First-principles data

CrNb2O6 (P42/mnm) by r²SCAN+U → elastic modulus c11 310 GPa, elastic modulus c12 210 GPa, elastic modulus c13 173 GPa, elastic modulus c33 412 GPa, elastic modulus c44 110 GPa, elastic modulus c66 230 GPa
MgHgSn2As4 (I-4), holes by r²SCAN + SOC (remark: The undoped crystal's own electrons and holes change the coefficient by 10 μV/K or more up to 10¹⁸ per cm³ at 300 K, up to 10¹⁹ at 600 K and up to 10²⁰ at 900 K, and the second set's often at heavier doping and lower temperature too. Those values, of which some even have their sign reversed, hang on the gap, and on giving electrons and holes the same relaxation time. r2SCAN usually makes a gap too narrow. HSE06 gives these bands a gap of 0.41 eV) → maximum power factor per unit relaxation time (PF/τ) for Seebeck magnitudes ≥ 100 μV/K at 300 K 7.0 ×10¹⁰ W/(m K² s), maximum power factor per unit relaxation time (PF/τ) for Seebeck magnitudes ≥ 100 μV/K at 600 K 30 ×10¹⁰ W/(m K² s)
Sc2Pd4ZnSn (R-3m) by r2SCAN → cell volume per atom 16.6 Å3/atom
plattnerite (PbO2), under biaxial strain of +1.2% in the (100) plane by r2SCAN (remark: without LO-TO splitting) → maximum zone-center phonon frequency (no LO-TO splitting) 633 cm^-1 [expt.: unstrained PbO2 (P42/mnm): highest zone-centre phonon 653 cm⁻¹ (Raman)]
pyrochlore Y2Ti2O7 (Fd-3m), electrons by HSE06 + SOC → maximum power factor per unit relaxation time (PF/τ) for Seebeck magnitudes ≥ 100 μV/K at 300 K 7.4 ×10¹⁰ W/(m K² s)
zirconium magnesium strontium oxynitride glass (Zr0.8Mg0.12Sr0.08O1.643N0.105) by r²SCAN+rVV10 (remark: a learned potential made the glass; this method failed its lab check; its conductivities tend to be low) → thermal conductivity (Allen-Feldman, 100 K) 0.480 W m⁻¹ K⁻¹, thermal conductivity (Allen-Feldman, 150 K) 0.683 W m⁻¹ K⁻¹, thermal conductivity (Allen-Feldman, 200 K) 0.826 W m⁻¹ K⁻¹, thermal conductivity (Allen-Feldman, 250 K) 0.925 W m⁻¹ K⁻¹, thermal conductivity (Allen-Feldman, 400 K) 1.08 W m⁻¹ K⁻¹, thermal conductivity (Allen-Feldman, 500 K) 1.12 W m⁻¹ K⁻¹
K3CdNp2O9 (P-3m1) by r2SCAN → DOS(EF) (with SOC) 0.74 per eV per atom
Cs2Tb2NpSe6 (C2/m) by r²SCAN+rVV10 → maximum atomic-sphere spin moment excluding 4f moments 3.05 Bohr magnetons
CsTi(C2O4)2·5H2O (P21/m) by r²SCAN+U+rVV10 shifted to the HSE06 gap → direct absorption onset at α = 1 μm⁻¹ 3.05 eV, calculated E_onset − Eg 0.01 eV, direct-transition absorption coefficient α(589 nm) 0.00 per μm, ideal solar conversion efficiency of a 0.5 micron thick PV cell without phonon-assisted absorption 3.6 %
Bi3CoO7 (Ama2) by r²SCAN+U → shear modulus 57.0 GPa, E 148 GPa, Poisson ratio (ν) 0.30, volumetric mass density 9.14 g/cm3, inverse volume compressibility 123 GPa, universal elastic anisotropy index 0.30
anorthite (CaAl2Si2O8) (P-1), Al on Ca's site, site 2i at 0.19 0.08 0.08, in the growth that favours it most by r²SCAN with HSE06 band edges → formation energy ΔEf with the Fermi level at the center of the bandgap 2.17 eV
Y2NiAl8 (P4/mmm) by r2SCAN → bulk modulus B 91 GPa